DFT results

When BaSr3S4 in P4/mmm is calculated with r2SCAN+rVV10, the vibrational entropy at 50 K is 29.6 J/(mol K), the vibrational entropy at 100 K is 98.4 J/(mol K), the vibrational entropy at 200 K is 208.8 J/(mol K), the vibrational entropy at 298 K is 282.4 J/(mol K), the vibrational entropy at 600 K is 418.4 J/(mol K) and the vibrational entropy at 1000 K is 519.2 J/(mol K).
We ran r2SCAN+rVV10 on Cs2N3Br in P4/mbm, no. 127 and found that its vibrational entropy at 50 K is 51.0 J/(mol K), its vibrational entropy at 100 K is 111.0 J/(mol K), its vibrational entropy at 200 K is 185.4 J/(mol K), its vibrational entropy at 298 K is 232.8 J/(mol K), its vibrational entropy at 600 K is 322.8 J/(mol K) and its vibrational entropy at 1000 K is 393.6 J/(mol K).
Experiment gives Lu2O3 (Ia-3) a standard entropy of 110 J/(mol K) (298.15 K, evaluated compilation). When A-type Lu2O3 in P-3m1 is calculated with r²SCAN, the vibrational entropy at 50 K is 11.5 J/(mol K), the vibrational entropy at 100 K is 36.5 J/(mol K), the vibrational entropy at 200 K is 82.0 J/(mol K), the vibrational entropy at 298 K is 119.0 J/(mol K), the vibrational entropy at 600 K is 196.0 J/(mol K) and the vibrational entropy at 1000 K is 257.5 J/(mol K).
We ran r2SCAN+rVV10 on ordered Rb1.5K0.5S in P-4m2, no. 115 and found that its vibrational entropy at 50 K is 24.6 J/(mol K), its vibrational entropy at 100 K is 59.4 J/(mol K), its vibrational entropy at 200 K is 105.6 J/(mol K), its vibrational entropy at 298 K is 134.4 J/(mol K), its vibrational entropy at 600 K is 186.0 J/(mol K) and its vibrational entropy at 1000 K is 224.1 J/(mol K).